DFT results

Calculations on CaTa2O3(PO4)2 (C2/c) (at 600 K) with DFT (r2SCAN) yield a median mean free path Λ of thermal energy carriers of 7.3 nm, a median phonon group velocity (heat-carrying modes) of 2.8 km s⁻¹ and a median relaxation time of heat-carrying phonons of 2.8 ps. With RPBE, we obtain for PtYSb (F-43m, no. 216) an atomic volume of 24.7 Å³/atom. Experiment gives it a volume of 23.05 Å³/atom (diffraction).